First-principles data

r2SCAN+rVV10 with HSE06 band edges run on LiBaAs (P-6m2), Eu on Li's site, in the growth that favours it most (remark: further charges may be stable) finished: formation energy (EF = Eg/2) = 1.04 eV
rSCAN run on Rh2CuAl3 (P-3m1) finished: formation energy from the elements = -0.82 eV atom⁻¹
r2SCAN+rVV10 run on Li3SbSe4 (No. 31) finished: incompressibility = 27 GPa
r2SCAN+U run on NiSiF6 (R-3), at 300 K finished: cubic anharmonic force as a percentage of the harmonic force at classical thermal displacements = 14, percentage share of four-phonon interactions in the scattering of heat-conducting phonons = 11, wave-like tunneling share of κL in percent = 2
GW (G0W0@HSE06) run on AlGa2P2Sb (No. 8) finished: computed Eg = 1.72 eV
r2SCAN+rVV10 with HSE06 band edges run on NaCl-type SrSe, N_Se, in the growth that favours it most finished: defect formation energy at the valence band maximum (q = +2) = 0.93 eV, defect formation energy at the valence band maximum (q = +1) = 1.26 eV, defect formation energy at the valence band maximum (q = 0) = 1.74 eV, defect formation energy at the valence band maximum (q = -1) = 3.16 eV
r2SCAN+U run on ilmenite NiTiO3 (R-3) finished: vib. free energy (50 K) = 70 meV/atom, vib. free energy (100 K) = 70 meV/atom, vib. free energy (200 K) = 63 meV/atom, vib. free energy (298 K) = 50 meV/atom, vib. free energy (600 K) = -27 meV/atom, vib. free energy (1000 K) = -184 meV/atom
r2SCAN meta-GGA run on LaBi2O4Cl (P4/mmm), -0.5% biaxial strain in the (001) plane finished: computed Eg^dir = 2.100 eV [observed: unstrained LaBi2O4Cl (P21/c): band gap = 2.79 eV (powder, optical absorption edge)]
r2SCAN meta-GGA run on Cu4As (No. 87) finished: zz component of the Cu electric-field-gradient tensor in its principal axis system = 1.80 ×10²¹ V/m², EFG asymmetry (Cu) = 0.61, magnitude of the Cu quadrupole coupling constant = 9.57 MHz, position of the highest-frequency peak in the copper NQR spectrum = 5.07 MHz, zz component of the As electric-field-gradient tensor in its principal axis system = -3.01 ×10²¹ V/m², EFG asymmetry (As) = 0.00
SOGGA run on Rb3CrTe4 (No. 217), -1.5% biaxial strain in the (001) plane finished: magnetic moment = 0.12 Bohr magnetons per atom
r2SCAN meta-GGA run on CrThS3 (No. 62), at 300 K finished: lattice thermal conductivity κL = 1.6 W/m-K, monoisotopic lattice thermal conductivity = 1.6 W/m-K, lattice thermal conductivity at a grain size of 100 nm = 1.2 W/m-K, thermal diffusivity of the lattice = 0.85 mm²/s, CV/V = 1.83 MJ/(m³ K), heat-capacity-weighted mean anharmonic linewidth relative to frequency (%) = 3.3
r2SCAN+rVV10 with HSE06 band edges run on In(101)–MoSSe monolayer (S side down) interface (remark: this method failed a lab check: a barrier's change between two contacts, against spectra) finished: Schottky barrier height for electrons = 0.166 eV, Schottky barrier height for holes = 1.78 eV
r2SCAN+U run on Mg6CrVO8 (P4/mmm) finished: PDOS(EF) of chromium 3d orbitals per eV per atom of Cr = 0.79, PDOS(EF) of vanadium 3d orbitals per eV per atom of V = 0.007, PDOS(EF) of oxygen 2p orbitals per eV per atom of O = 0.024
r2SCAN meta-GGA run on SeS2 (No. 5) (remark: signs depend on the cell's orientation) finished: NLO coefficient d22 = -95.6 pm/V, NLO coefficient d16 = 44.2 pm/V, NLO coefficient d23 = -15.1 pm/V, NLO coefficient d14 = -2.67 pm/V
PET-OMat-S (machine-learned potential) run on VFe3Se4 (No. 215) finished: wavenumber of the lowest-lying optical phonon at the Brillouin zone centre (negative if imaginary) = 44.48 1/cm
r2SCAN meta-GGA run on V6IrAs (No. 200) finished: PDOS(EF) of vanadium 3d orbitals per eV per atom of V = 1.14, PDOS(EF) of iridium 5d orbitals per eV per atom of Ir = 0.35, PDOS(EF) of arsenic 4s orbitals per eV per atom of As = 0.031, PDOS(EF) of arsenic 4p orbitals per eV per atom of As = 0.16
MS2 run on MgC2 (P42/mnm), +1.6% biaxial strain in the (001) plane, other dimensions held finished: computed Eg = 3.05 eV
r2SCAN meta-GGA run on In3GaO6 (No. 148), at 300 K finished: median mean free path of heat-carrying phonons = 110 nm, median group velocity of heat-carrying phonons = 3.1 km s⁻¹, median τ of heat-carrying phonons = 29 ps
r2SCAN meta-GGA run on HfAu9 (No. 12) finished: imaginary dielectric function ε2 (interband only) at 0.5 eV = 68, imaginary dielectric function ε2 (interband only) at 0.75 eV = 52, imaginary dielectric function ε2 (interband only) at 1 eV = 45, imaginary dielectric function ε2 (interband only) at 1.25 eV = 38, imaginary dielectric function ε2 (interband only) at 1.5 eV = 33, imaginary dielectric function ε2 (interband only) at 2 eV = 19
SCAN+rVV10 run on Zr2WSi6 (No. 21) finished: near-Fermi-level density of states (DOS, window half-width ≈ 0.2 eV) = 0.226 states/eV per atom
r2SCAN+rVV10 with HSE06 band edges run on Sc3GaTe6 (No. 36), v_Ga finished: (-/+) transition level above the valence band = 0.25 eV, (-/+) transition level below the conduction band = 0.80 eV, (3-/-) transition level above the valence band = 0.53 eV, (3-/-) transition level below the conduction band = 0.53 eV
r2SCAN+rVV10 run on SrCa8Sb6 (R-3) finished: energy above the ground-state hull = 25 meV/atom, crystal binding energy relative to isolated atoms = 3.63 eV atom⁻¹, density ρ = 3.67 g cm⁻³, formation energy per atom including spin-orbit coupling = -1.201 eV atom⁻¹
r2SCAN + spin-orbit coupling run on Mg15ZnO16 (No. 123) finished: valence-band spin splitting = 0.00 meV, coefficient α of the SOC-induced valence-band spin splitting = 0.00 eV Å, spin-orbit-induced spin splitting in the conduction band = 0.00 meV, coefficient α of the linear-in-k spin splitting in the conduction band = 0.00 eV Å
rVV10 run on beta-SeO2, +0.8% biaxial strain in the (001) plane finished: wavenumber of the lowest-lying optical phonon at the Brillouin zone centre (negative if imaginary) = 24.48 1/cm